[DFT (r2SCAN)] hexagonal Ba5 Br2 O9 Ru2 (P63/mmc): bulk modulus = 51 GPa
[DFT-PBEsol] cubic Ta-Cr compound TaCr (Pm-3m): bulk modulus = 238 GPa
[DFT (r2SCAN)] monoclinic O7 P1 V1 Zn2 (Cm): bulk modulus = 121 GPa
[DFT (r2SCAN)] marcasite-type sodium superoxide: bulk modulus = 36 GPa
[DFT (r2SCAN)] monoclinic P1 S2 Se1 Zn1 (C2/m): bulk modulus = 24 GPa
[DFT (r2SCAN)] orthorhombic Zr-Ni-Cu compound ZrNiCu (Cmcm): bulk modulus = 157 GPa
[PET-OMat-S (machine-learned potential)] tetragonal Ti-Cu-Al compound TiCuAl2 (I-4m2): bulk modulus = 102 GPa
[DFT-PBEsol] orthorhombic ordered Cd0.5Hg0.5S0.25Se0.25Te0.5 (Amm2): bulk modulus = 47 GPa
[r2SCAN+rVV10] monoclinic B1 F5 Zn1 (C2/c): bulk modulus = 41 GPa
[DFT (r2SCAN)] cubic Tb-Pt-Ga compound Tb4PtGa12 (Im-3m): bulk modulus = 90 GPa
[DFT (r2SCAN)] rhombohedral Ca1 P1 S1 Y1 (R3m): bulk modulus = 70 GPa
[DFT (r2SCAN)] orthorhombic lanthanum yttrium silicide LaYSi2 (Amm2): bulk modulus = 79 GPa
[DFT (r2SCAN)] monoclinic C2 N1 O2 Ti6 (C2/m): bulk modulus = 218 GPa
[DFT (r2SCAN)] InSbSe (C2/m): bulk modulus = 22 GPa
[DFT (r2SCAN)] rhombohedral Mg-Rh-Sn compound Mg3Rh3Sn (R-3m): bulk modulus = 120 GPa
[PET-OMAD-S (machine-learned potential)] orthorhombic As3 S1 Sc1 Y3 (Amm2): bulk modulus = 88 GPa
[DFT (r2SCAN)] tetragonal ordered Na0.25Li0.75NH2 (I-4): bulk modulus = 23 GPa
[DFT (r2SCAN)] cubic Na-Sr-Sn compound Na10SrSn12 (I-43m): bulk modulus = 23 GPa
[DFT (r2SCAN)] MoAlB4 (P6/mmm): bulk modulus = 244 GPa
[DFT (r2SCAN)] orthorhombic Mn-Rh-Zn compound Mn2Rh3Zn (Cmmm): bulk modulus = 182 GPa
[DFT (r2SCAN)] tetragonal Y-Mg-In compound Y4MgIn3 (I4/mmm): bulk modulus = 58 GPa
[r2SCAN+rVV10] rhombohedral Ba2 I1 Sb1 (R-3m): bulk modulus = 24 GPa
[r2SCAN+U] orthorhombic Cr1 In2 O8 Sb1 (Cmmm): bulk modulus = 196 GPa
[DFT (r2SCAN)] orthorhombic Zr-Pt-Zn compound Zr6PtZn5 (Immm): bulk modulus = 121 GPa
[DFT (r2SCAN)] LaNiRhSnP (P4/nmm): bulk modulus = 128 GPa
[DFT-PBEsol] trigonal Al2 Ga1 N1 P2 (P3m1): bulk modulus = 103 GPa
[r2SCAN+rVV10] monoclinic Al2 Ca3 Ga1 Ge3 K1 O14 (Cm): bulk modulus = 92 GPa
[PET-OMAD-S+D3(BJ) (machine-learned potential)] orthorhombic AuI (gold monoiodide) (Cmcm): bulk modulus = 26 GPa; vs measured: AuI (P42/ncm): bulk modulus 18.1 GPa (295 K, synchrotron powder XRD in a diamond-anvil cell to 3.3 GPa)
[DFT (r2SCAN)] cubic yttrium magnesium carbide Y3MgC (Pm-3m): bulk modulus = 70 GPa
[DFT (r2SCAN)] AcSBr (R-3m): bulk modulus = 37 GPa
[DFT (r2SCAN)] monoclinic C3 N4 Ti8 (C2/m): bulk modulus = 256 GPa
[DFT (r2SCAN)] tetragonal Mn-Ga-Al compound MnGaAl2 (I4/mmm): bulk modulus = 86 GPa